r2SCAN run on BeZn3S4 in No. 121, at a temperature of 600 K finished: ω at 50% κ_ph accumulation (100 nm grains) = 70 cm^-1, ω at 90% κ_ph accumulation (100 nm grains) = 121 cm^-1
HSE06 run on GaAl3N4 in C2/m, at 4 GPa finished: calculated VBM–CBM gap = 4.8 eV; vs experiment: Al0.75Ga0.25N (alloy, wurtzite, P63mc): band gap = 5.25 eV (film, 300 K, deep-UV photoluminescence)